Computed values

Task: estimate the r2SCAN+rVV10 result for SrSnTe3 in Pnma, #62.
Answer: partial DOS of Sr 4d states at EF per eV and Sr atom 0.066, partial DOS of Sn 5s states at EF per eV and Sn atom 0.15, partial DOS of Sn 5p states at EF per eV and Sn atom 0.10, partial DOS of Te 5s states at EF per eV and Te atom 0.011 and partial DOS of Te 5p states at EF per eV and Te atom 0.34

Task: estimate the r2SCAN with HSE06 band edges result for As on B's site in quartz-type BAsO4 in P3121 (remark: further charges may be stable).
Answer: 0–0 transition energy for electron capture starting from charge state +2 3.66 eV, lattice relaxation energy for electron capture by the +2 charge state 1.74 eV, average phonon energy for electron capture in charge state +2 64 meV, lower-bound Huang-Rhys factor for capture of an electron by the defect with charge +2 27.1, classical energy barrier to non-radiative electron capture by the defect in charge state +2 0.53 eV and PL band maximum ħω_max for radiative capture of a CBM electron in charge state +2 1.92 eV

Q: What does B3LYP give for Tl4PbTe3 in I4/mcm, #140 (cell and ions relaxed in r2SCAN+rVV10)?
A: The calculated band gap is 0.91 eV.
Experimentally, it has a band gap of 0.19 eV (tetragonal, single crystal, ellipsometry / UV-vis diffuse reflectance).

Task: estimate the r2SCAN with HSE06 band edges result for NiGe on CdS(10-10) (remark: this method failed a lab check: a barrier's change between two contacts on one III–V crystal; this method failed a lab check: a barrier's change between two nitrides or other such compounds on Si or Ge).
Answer: Ec − EF at the interface 0.38 eV and EF − Ev at the interface 1.79 eV

Q: What does r2SCAN+rVV10 give for LiTcO4·3H2O in P63mc?
A: The H c-axis RMS displacement at 298 K is 0.220 angstrom and the H RMS displacement ⊥ c at 298 K is 0.176 angstrom.

Task: estimate the DFT (r2SCAN) result for Tb12Os5C15 in P-62m, #189.
Answer: g(EF) 0.52 per eV per atom

Task: estimate the DFT (PBEsol) result for Rb2KTeH in P4/mmm, #123.
Answer: cell volume per atom 32.5 A^3/atom

Q: What does DFT (r2SCAN) give for NaCuZrS3 in Cmcm, #63?
A: The Pugh's ratio B/G is 2.55, the compressional wave velocity is 4.31 km s⁻¹, the vt is 2.19 km s⁻¹, the average elastic wave velocity vm is 2.45 km s⁻¹, the Debye characteristic temperature is 271 K and the theoretical minimum κL is 0.67 W/(m·K).

Q: What does DFT (r2SCAN) give for Sc3Ir2PdSn3 in P-62m, #189?
A: The reflectance at 450 nm is 47 %, the reflectance at 550 nm is 47 %, the reflectance at 633 nm is 48 % and the reflectance at 650 nm is 49 %.

Task: estimate the HSE06 + SOC result for p-type conduction in magnesium boron nitride (Mg3BN3) in P4/mmm, #123.
Answer: maximum S²σ/τ at room temperature 43 ×10¹⁰ W/(m K² s), maximum S²σ/τ at 600 K 95 ×10¹⁰ W/(m K² s) and maximum S²σ/τ at 900 K 130 ×10¹⁰ W/(m K² s)

Task: estimate the r2SCAN+U result for orthorhombic yttrium tungstate.
Answer: calculated smallest valence-to-conduction band separation at the same k-point 5.21 eV

Q: What does HSE06+D3 give for Se2S in C2, #5 (+0.5% biaxial strain parallel to (010))?
A: The frequency of the lowest Γ-point optical mode (negative values denote imaginary frequencies) is 84.53 cm-1.

Q: What does r2SCAN+D3(BJ) give for a Nb dopant on a Zr site (NbZr) in Cs2ZrSe3 in Cmcm, #63 (1 of 4 replaced)?
A: The total spin magnetic moment of the cell is 1 Bohr magnetons and the maximum local spin moment is 0.621 Bohr magnetons.

Task: estimate the DFT (r2SCAN) result for Hf6ON in R-3.
Answer: compression modulus 159 GPa

Q: What does DFT (r2SCAN) give for CoCu in P-3m1, #164?
A: The ⟨q_Bader⟩(Co) is 0.02 e and the ⟨q_Bader⟩(Cu) is -0.02 e.

Task: estimate the r2SCAN+D3(BJ) result for mercury telluride (HgTe) in Pnma, #62.
Answer: Debye temperature ΘD from the average sound velocity 108.6 K
When HgTe (F-43m) is measured, the Debye temperature is 141.5 K.

Q: What does hybrid DFT (HSE06) give for InSnSb in P3m1, #156?
A: The calculated band gap is 0.00 eV.

Task: estimate the DFT (r2SCAN) result for calcium pyroborate (Ca2B2O5) in P2_1/c, #14 (absolute temperature 300 K).
Answer: a-axis lattice thermal conductivity 4.6 W/(m·K), κ_lat (b axis) 3.2 W/(m·K) and lattice thermal conductivity κl in the c direction 3.5 W/(m·K)

Q: What does DFT (r2SCAN) give for La3CrS6 in Pnnm?
A: The saturation magnetisation μ_0M_s is 0.15 T.

Q: What does DFT (r2SCAN) give for the (210) surface of Sr2BN2I in P21/m (ending in 2 N over SrN2)?
A: The outward shift δz of outer N atoms with respect to mid-slab is -0.52 angstrom.

Task: estimate the SG4 result for LaCo2Ga5 in Immm, #71.
Answer: mean density of states in a window of roughly ±0.4 eV centred on EF 0.554 states/eV per atom

Q: What does r2SCAN+rVV10 give for La4B4Br5 in C2/m?
A: The elastic stiffness constant C11 is 76.4 GPa, the elastic stiffness constant C12 is 9.4 GPa, the elastic stiffness constant C13 is 10.5 GPa, the elastic stiffness constant C22 is 143 GPa, the elastic stiffness constant C23 is 20.2 GPa and the elastic stiffness constant C33 is 35.6 GPa.

Task: estimate the HSE06+D3 result for InSCl in P21/m.
Answer: calculated smallest direct gap 3.402 eV

Q: What does r2SCAN+rVV10 give for Mg3SnSe4 in I-42m?
A: The mh (∥ ab) is 0.57 mₑ and the mh* (∥ c) is 13 mₑ.